Computed values

orthorhombic ZrSnTe4 (space group No. 36)
functional: r2SCAN+rVV10
field gradient Vzz (Zr): -3.35 ×10²¹ V/m²
field gradient's asymmetry (Zr): 0.05
quadrupole coupling size (Zr): 14.3 MHz
highest NQR line (Zr): 4.28 MHz
field gradient Vzz (Sn): -19.6 ×10²¹ V/m²
field gradient's asymmetry (Sn): 0.32

hexagonal Re2C (space group No. 194)
functional: r²SCAN
mean Bader basin volume (Re): 13.1 Å³
mean Bader basin volume (C): 8.3 Å³

RbFeIrO6 (space group C2)
functional: r2SCAN+U
energy above hull: 100 meV/atom
density: 4.99 g/cm³
formation energy with spin-orbit coupling: -1.112 eV/atom

orthorhombic SrRh2O4 (space group No. 59)
functional: r²SCAN
energy above hull: 5 meV/atom
cohesive energy: 5.03 eV/atom
density: 6.33 g/cm³

La3WO6(BO3) (space group P63), (10-10) surface, ending in 2 O over O, from the bulk band edges
functional: r²SCAN
surface electron affinity: 3.4 eV

cubic CuSbSn (space group No. 216)
functional: r²SCAN
volume: 23 Å³ per atom

tetragonal LaMgSn2 (space group No. 121)
functional: r²SCAN
remark: metallic, and in good metals electrons carry most of the heat
bulk over shear modulus: 1.54
longitudinal sound speed: 4.21 km/s
transverse sound speed: 2.48 km/s
mean sound speed: 2.75 km/s
Debye temperature: 272 K
minimum lattice thermal conductivity: 0.56 W/(m K)

triclinic AgCu2O4 (space group No. 2)
functional: v2-sregTM
density of states within about 0.4 eV of the Fermi level: 0.437 states/eV per atom

Ni3RuPt12 (space group P4/mmm)
functional: r²SCAN
states at Fermi level with spin-orbit coupling: 1.25 per eV per atom
cohesive energy with spin-orbit coupling: 5.14 eV/atom

Ba2InGa3Sn4 (space group P-4m2)
functional: r²SCAN
states at Fermi level with spin-orbit coupling: 0.32 per eV per atom

tetragonal MnPd5Sb (space group No. 123)
functional: PBEsol+DMFT
largest lasting moment of a d shell in the paramagnet: 4.176 μB
largest instantaneous moment of a d shell: 4.246 μB

rhombohedral Co2FeGeO6 (space group No. 146)
functional: r2SCAN+U
gap slope with pressure: -6.6 meV/GPa
theoretical gap slope with log volume: 1.43 eV
theoretical least direct gap slope with log volume: 1.48 eV
log moment slope with log volume: 0.39
hydrostatic bulk modulus: 216 GPa

orthorhombic NbIrSi (space group No. 62)
functional: r²SCAN
plasma frequency: 1.85 eV
rms Fermi velocity: 3.22 ×10⁵ m/s
resistivity times mean free path: 47.7 ×10⁻¹⁶ Ω m²
lowest plasma frequency: 1.62 eV
highest plasma frequency: 2.10 eV
resistivity times mean free path along best axis: 37.7 ×10⁻¹⁶ Ω m²

orthorhombic Na2SiAs2 (space group No. 72)
functional: r²SCAN
elastic constant (C44): 6.8 GPa
elastic constant (C55): 12.5 GPa
elastic constant (C66): 16.3 GPa

In0.59Al0.32Zn0.09Ox glass
functional: r2SCAN+rVV10
remark: a learned potential made the glass; this method failed its lab check; its conductivities tend to be low
Allen-Feldman thermal conductivity (600 K): 0.886 W/(m K)

CrAu2 (space group P63/mmc)
functional: GGA-PBEsol
remark: not the ground state
lowest optical phonon at the zone centre (negative if imaginary): 38.49 cm⁻¹

rhombohedral CuAsS (space group No. 166)
functional: r2SCAN+rVV10
shear modulus: 21.5 GPa
Young's modulus: 55.8 GPa
Poisson ratio: 0.30
density: 5.07 g/cm³
hydrostatic bulk modulus: 39.5 GPa
universal anisotropy index: 1.6
experimental value: CuAsS (lautite, Pna21): density = 4.9 g/cm³

tetragonal YSc2In3 (space group No. 123)
functional: r²SCAN
plasma frequency: 2.81 eV
rms Fermi velocity: 4.42 ×10⁵ m/s
resistivity times mean free path: 32.2 ×10⁻¹⁶ Ω m²
lowest plasma frequency: 1.77 eV
highest plasma frequency: 3.21 eV
resistivity times mean free path along best axis: 25.3 ×10⁻¹⁶ Ω m²

cubic Cu3Ir4O12 (space group No. 204)
functional: r2SCAN+U
colour CIELAB (L*): 55
colour CIELAB (a*): -9
colour CIELAB (b*): -5
colour CIELAB (C*): 10

trigonal titanium disulphide (space group No. 164)
functional: HSE06+D3
volume: 18 Å³ per atom
experimental value: volume = 19.14 Å³/atom (diffraction)

cubic TaCo4Pd (space group No. 216)
functional: r²SCAN
field gradient Vzz (Ta): 0.00 ×10²¹ V/m²
field gradient Vzz (Co): -4.49 ×10²¹ V/m²
field gradient's asymmetry (Co): 0.00
quadrupole coupling size (Co): 45.6 MHz
highest NQR line (Co): 9.78 MHz
field gradient Vzz (Pd): 0.00 ×10²¹ V/m²

gamma-lithium metaborate
functional: r²SCAN
mean on site force constant (Li): 87 N/m
mean on site force constant (B): 495 N/m
mean on site force constant (O): 387 N/m

cubic W3Ni2N (space group No. 213)
functional: r2SCAN+rVV10
formation energy: -0.2 eV per atom

RbTlMoBr6 (space group P-31c)
functional: r2SCAN+U+rVV10
sizes of spin moments (with spin-orbit coupling, Tl): 0.23 μB
sizes of spin moments (with spin-orbit coupling, Mo): 2.22 μB
net spin moment (with spin-orbit coupling): 2.00 μB per formula unit

Ca3Ge0.905Sn0.095O (space group No. 221), randomly substituted solid solution
functional: r²SCAN
formation energy: -1.7 eV per atom

cubic PbMnF6 (space group No. 225)
functional: r2SCAN+U
energy above hull: 43 meV/atom
density: 4.12 g/cm³
formation energy with spin-orbit coupling: -2.519 eV/atom

triclinic TlC3H2Se (space group No. 2)
functional: HSE06 + SOC
undoped conductivity over relaxation time (best conducting, 900 K): 0.00017 ×10¹⁸ per Ω m s
undoped conductivity over relaxation time (second, 900 K): 0.00015 ×10¹⁸ per Ω m s
undoped conductivity over relaxation time (third, 900 K): 3e-05 ×10¹⁸ per Ω m s

monoclinic K2NaLaF6 (space group No. 14)
functional: r²SCAN
energy above hull: 76 meV/atom
cohesive energy: 4.71 eV/atom
density: 3.34 g/cm³

Hf2Zn3Al (space group P63/mmc)
functional: r²SCAN
sizes of spin moments (with spin-orbit coupling, Hf): 0.45 μB
net spin moment (with spin-orbit coupling): 1.53 μB per formula unit

Mo6Fe6C (space group Fd-3m)
functional: r²SCAN
formation energy: 0.0 eV per atom

tetragonal ScHfFeCo (space group No. 99)
functional: r²SCAN
net magnetic moment: 0.0 μB per atom

tetragonal ordered Zr0.2Ti0.8C (space group No. 87), using the TaTi4C5 cell parameters
functional: HSE12s
density of states within about 0.2 eV of the Fermi level: 0.099 states/eV per atom